Simulation summary

r²SCAN predicts that Ti6C2N (P42/mnm) has an average linear coefficient of thermal expansion (CTE) at 100 K of 1.7 ×10⁻⁶ K⁻¹, an average linear coefficient of thermal expansion (CTE) at 200 K of 4.1 ×10⁻⁶ K⁻¹, an average linear coefficient of thermal expansion (CTE) at room temperature of 5.4 ×10⁻⁶ K⁻¹, an average linear coefficient of thermal expansion (CTE) at 400 K of 6.1 ×10⁻⁶ K⁻¹, an average linear coefficient of thermal expansion (CTE) at 500 K of 6.5 ×10⁻⁶ K⁻¹ and an average linear coefficient of thermal expansion (CTE) at 700 K of 7.0 ×10⁻⁶ K⁻¹.
r2SCAN shifted to the HSE06 gap gives Ca5MnN5 (Pbcm) a calculated absorption onset energy minus bandgap of 0.15 eV, a direct-transition absorption onset at α = 10 × 10⁴ cm⁻¹ of 2.53 eV, a direct contribution to the absorption coefficient at 589 nm of 0.00 per μm and an ideal solar cell efficiency for a 0.5 μm thick absorber with direct absorption only of 14.5 %.
r2SCAN+rVV10 predicts that FrGaSe2 (C2/c) has a hole eff. mass (21° from [101]) of 1.4 m₀, a hole eff. mass (8° from [10−1]) of 1.6 m₀ and a hole eff. mass (b direction) of 17 m₀.
r2SCAN with HSE06 band edges predicts that K on Rb's site in RbOH·H2O (Cmc21) (in the growth that favours it most) has an energy of formation for net charge 0 with the electron chemical potential at the VBM of 0.04 eV.
r2SCAN+rVV10 gives C28H22Cl2N4O8Re2 (P-1) a conduction-band effective mass of 44.00 m₀.
PBEsol+SOC predicts that CrMn2AlB4 (Pmmm) has a density of states within about 0.2 eV of the Fermi energy of 0.671 states/eV per atom.
r²SCAN predicts that a random alloy of SrHf0.25Zr0.75O3 (I4/mcm) (remark: The cell didn't keep the structure that is given, since the atoms of one kind of site moved 0.36 Å together, so its values are those of a distorted form) has an enthalpy of mixing of -4.6 meV per atom, an enthalpic interaction parameter of -0.123 eV per shared site, a ρ of 5.96 g/cm^3 and a V/V_Vegard − 1 of 0.0 %.
r²SCAN predicts that La3Cu3In (Cmcm) has an energy width ΔE of the hyperbolic window of 0.00 eV and an interband ε_2 averaged over 800–2500 nm of 47.
r2SCAN0 predicts that cotunnite-type PbBr2 (Pnma) (on the r2SCAN+rVV10 structure) has a calculated minimum direct band gap of 5.15 eV. When it is measured, the optical gap is 3.93 eV (8 K, two-photon excitation spectroscopy).
r²SCAN predicts that Ti5Al2C3 (R-3m) has an average linear coefficient of thermal expansion (CTE) at 1000 K of 8.3 ×10⁻⁶ K⁻¹ and an average linear coefficient of thermal expansion (CTE) at 1300 K of 8.4 ×10⁻⁶ K⁻¹.
r²SCAN predicts that YNiRh2 (R-3m) has an energy width ΔE of the hyperbolic window of 0.00 eV and an interband ε_2 averaged over 800–2500 nm of 66.
r²SCAN gives alpha-TeO2 (P41212) a modulus of rigidity of 20 GPa and a tensile modulus of 52 GPa. In experiments on it, the shear modulus is 19 GPa (paratellurite, 298 K, isotropic average) and the Young's modulus is 45 GPa.
HSE gives AlB2-type ErSi2 an a of 4.051 Å and a c of 3.897 Å. As measured, it has a = 3.799, c = 4.09 Å (hexagonal, AlB2 type, Si-deficient, also given as ErSi1.7).
r2SCAN shifted to the HSE06 gap gives Ba3Hf2O5S2 (I4/mmm) a refractive index at 589 nm (E ⊥ c) of 2.19 and a refractive index at 589 nm for light polarized along c of 2.23.
HSE predicts that MoPt2 (I4/mmm) has a calculated VBM–CBM gap of 0.00 eV.
r2SCAN+rVV10 gives rhombohedral AlF3(10-14) with a hexagonal LaCu2(10-10) overlayer (remark: this method failed a lab check: work of separation) a W_sep of 0.97 J/m2.
r2SCAN+rVV10 gives C18H21N (P-1) an electron m* at 23° relative to [110] of 8.5 m₀, an electron m* at 23° relative to [1−10] of 14 m₀ and an electron m* at 16° relative to [101] of 36 m₀.
r2SCAN with HSE06 band edges predicts that Al_{Zn} in ordered Cd0.2Zn0.8S (P3m1) (1b site (1/3, 2/3, 0.7), under the growth conditions most favorable for the defect) has a defect formation energy with E_F halfway between the VBM and CBM of -0.18 eV.
revTPSS predicts that hcp Dy (P63/mmc) has a compressional wave velocity v_p of 2.95 km/s, a shear sound velocity of 1.73 km/s and a Debye temperature (Θ_D) of 183 K. In the lab, it shows a longitudinal speed of sound of 2.96 km/s (298 K), a transverse speed of sound of 1.733 km/s (293 K) and a Debye temperature of 183 K (single crystal, from elastic constants, sound velocity).
r²SCAN gives LaMg14Al (P-6m2) an absorptive part of the interband relative permittivity at 0.5 eV of 167, an absorptive part of the interband relative permittivity at 0.75 eV of 111, an absorptive part of the interband relative permittivity at 1 eV of 78, an absorptive part of the interband relative permittivity at 1.25 eV of 48, an absorptive part of the interband relative permittivity at 1.5 eV of 34 and an absorptive part of the interband relative permittivity at 2 eV of 18.
r²SCAN predicts that Hf2RhZn (P4/mmm) has a density of states at the Fermi energy of 0.59 per eV per atom.
r²SCAN predicts that TaV3Mo4 (Pmmm) has a modulus of rigidity of 68.8 GPa, a tensile modulus of 188 GPa, a Poisson ratio of 0.37, a ρ of 9.98 g/cm^3, a bulk modulus under hydrostatic loading of 236 GPa and an A_U of 1.0.
r²SCAN gives BaPdSn2Ge (I4mm) an EFG V_zz (Ba) of 3.15 ×10²¹ V/m², an EFG asymmetry parameter η at the Ba site of 0.00, an abs(C_Q) for Ba of 18.0 MHz, a highest Ba NQR frequency of 8.98 MHz, an EFG V_zz (Pd) of -2.64 ×10²¹ V/m² and an EFG asymmetry parameter η at the Pd site of 0.00.
r²SCAN gives HgGaSbSe (R3m) an elastic constant C44 of 21.80 GPa, a Poisson's ratio from the Hill-averaged bulk and shear moduli of 0.293, an aggregate compressional wave velocity V_P of 3.516 km/s, a transverse sound velocity v_t of the polycrystalline aggregate of 1.903 km/s and a Debye temperature from elastic constants of 205.4 K.
r²SCAN gives Co-for-Pt substitution at the PtSi/Si interface, PtSi(110) ∥ Si(111) (1.3×10¹⁴/cm²) (remark: an idealized interface; this method failed its lab check) a relative energy of an interstitial in bulk silicon (main interface site as zero) of 2.12 eV, an energy at the Pt site in the second atomic layer of PtSi relative to the main interface site of 0.00 eV, an E_rel (replacing Pt, PtSi atomic layer 3, ref. main interface site) of 0.11 eV and an energy difference ΔE (Pt site in the bulk-like region of PtSi minus main interfacial site) of -0.36 eV.
r2SCAN+rVV10 gives CaTbInBr6 (P-31c) an ab-plane hole mass of 0.83 m₀ and a hole effective mass along [001] of 0.72 m₀.
r2SCAN+U predicts that MoO2F (Cm) has a bare plasma frequency ω_pl of 3.17 eV, a √⟨v_F²⟩ of 6.69 ×10⁵ m/s, a bulk resistivity × electron mean free path of 33.4 ×10⁻¹⁶ Ω m², a smallest principal plasma frequency of 0.72 eV, a highest plasma frequency ω_p in any direction of 5.01 eV and a product of bulk resistivity and mean free path (ρ_0λ) along the optimal axis of 13.7 ×10⁻¹⁶ Ω m².
LDA predicts that ZrMoSn2S8 (C2/m) (remark: doubtful: it includes the strain energy of another functional's geometry) has a ΔH_f of -0.76 eV per atom.
r²SCAN gives ScZn5 (F-43m) a ρ of 6.579 g/cm^3, a mean nearest-neighbour distance of 2.688 Å, an a of 7.214 Å and an average distance from the Zn site to its first coordination shell of 2.740 Å.
r2SCAN+rVV10 predicts that cubic Pd16S7(110) with a cubic Nb3Au(110) overlayer has a W_sep of 4.58 J/m2 and a shortest interatomic distance across the interface of 2.44 Å.
r²SCAN predicts that Li3Pd4Sb (I4/mmm) has an absorptive part of the interband relative permittivity at 3 eV of 9.1 and an absorptive part of the interband relative permittivity at 5 eV of 4.0.
r2SCAN+rVV10 gives DyAg(C2O4)(SO4)·H2O (C2/m) an electron effective mass m_e* along the b direction of 6.0 m₀ and an effective mass of electrons along the crystallographic c axis of 6.3 m₀.